{"compound": "SrHg2In2", "space_group": "I4/mmm", "method": "r²SCAN", "λ": 0.61, "relative contribution of the three lowest phonon branches to λ [%]": 47, "superconducting T_c [K]": 0.96, "superconducting critical temperature T_c (anisotropic calculation) [K]": 0.98, "McMillan T_c [K]": 1.1, "Allen–Dynes T_c [K]": 1.2}
{"compound": "Ga9Rh2", "space_group": "Pc", "method": "GGA-PBEsol", "λ": 0.53, "relative contribution of the three lowest phonon branches to λ [%]": 17, "superconducting T_c [K]": 1.0, "superconducting critical temperature T_c (anisotropic calculation) [K]": 1.1, "McMillan T_c [K]": 1.2, "Allen–Dynes T_c [K]": 1.3, "experiment": "superconducting temperature = 1.9 K"}
{"compound": "Ir3ErB2", "space_group": "P6/mmm", "method": "r²SCAN", "λ": 1.08, "relative contribution of the three lowest phonon branches to λ [%]": 62, "superconducting critical temperature T_c in the absence of 4f moments [K]": 6.7, "superconducting critical temperature T_c in anisotropic theory with 4f magnetism ignored [K]": 8.0, "T_c (McMillan, no 4f moments) [K]": 7.3, "superconducting T_c^AD with 4f magnetism ignored [K]": 7.8}
{"compound": "MgAgAu2", "space_group": "I4/mmm", "method": "PBEsol + SOC", "λ": 0.26, "relative contribution of the three lowest phonon branches to λ [%]": 47, "superconducting T_c [K]": 0.00, "superconducting critical temperature T_c (anisotropic calculation) [K]": 0.00, "Sommerfeld constant γ including the electron-phonon factor (1 + λ) [mJ/(K² mol of formula units)]": 3.5, "DOS at E_F summed over both spin channels [per eV per atom]": 0.30}
{"compound": "AgCu4Ho", "space_group": "F-43m", "method": "r²SCAN", "λ": 0.32, "relative contribution of the three lowest phonon branches to λ [%]": 22, "superconducting critical temperature T_c in the absence of 4f moments [K]": 0.00, "superconducting critical temperature T_c in anisotropic theory with 4f magnetism ignored [K]": 0.00, "Sommerfeld constant γ including the electron-phonon factor (1 + λ) [mJ/(K² mol of formula units)]": 11, "DOS at E_F summed over both spin channels [per eV per atom]": 0.59}
{"compound": "TiTe2", "space_group": "R-3m", "method": "PBEsol + SOC", "λ": 0.45, "relative contribution of the three lowest phonon branches to λ [%]": 33, "superconducting T_c [K]": 0.48, "superconducting critical temperature T_c (anisotropic calculation) [K]": 0.58, "McMillan T_c [K]": 0.60, "Allen–Dynes T_c [K]": 0.61}
{"compound": "A15 V3Sb", "space_group": "Pm-3n", "method": "r²SCAN", "λ": 0.47, "relative contribution of the three lowest phonon branches to λ [%]": 15, "superconducting T_c [K]": 1.3, "superconducting critical temperature T_c (anisotropic calculation) [K]": 1.5, "McMillan T_c [K]": 1.5, "Allen–Dynes T_c [K]": 1.5, "experiment": "superconducting temperature = 0.8 K"}
{"compound": "Co2MnTi", "space_group": "P4/mmm", "method": "GGA-PBEsol", "EPC constant λ for minority-spin electrons": 0.15, "minority-spin transport electron-phonon coupling constant": 0.16}
{"compound": "Zn5Sm", "space_group": "P6/mmm", "method": "r²SCAN", "λ": 0.46, "relative contribution of the three lowest phonon branches to λ [%]": 42, "superconducting critical temperature T_c in the absence of 4f moments [K]": 0.55, "superconducting critical temperature T_c in anisotropic theory with 4f magnetism ignored [K]": 0.63, "T_c (McMillan, no 4f moments) [K]": 0.63, "superconducting T_c^AD with 4f magnetism ignored [K]": 0.64}
{"compound": "Sr2PdAu3Al4", "space_group": "P-4m2", "method": "PBEsol + SOC", "λ": 0.50, "relative contribution of the three lowest phonon branches to λ [%]": 35, "superconducting T_c [K]": 0.63, "superconducting critical temperature T_c (anisotropic calculation) [K]": 0.70, "McMillan T_c [K]": 0.79, "Allen–Dynes T_c [K]": 0.81}
{"compound": "Co4Fe3Ge2", "space_group": "P-3m1", "method": "GGA-PBEsol", "EPC constant λ for minority-spin electrons": 0.34, "minority-spin transport electron-phonon coupling constant": 0.30}
{"compound": "Pd2Co", "space_group": "I4/mmm", "method": "GGA-PBEsol", "EPC constant λ for minority-spin electrons": 0.70, "minority-spin transport electron-phonon coupling constant": 0.70}